When the rubidium lithium uranium chloride Rb2LiUCl6 (Fm-3m) is calculated with r2SCAN+U, the mean atomic volume is 29.6 Å^3/atom. In experiments on LuNiC2 (Amm2), a = 3.447, b = 4.473, c = 5.979 Å (orthorhombic CeNiC2-type, Amm2 setting, powder XRD, on the paper's own axes). We ran vdW-DF-cx on the lutetium nickel carbide LuNiC2 (Amm2) and found that its a is 3.416 Å, its lattice parameter b is 4.464 Å and its length of lattice vector c is 5.915 Å.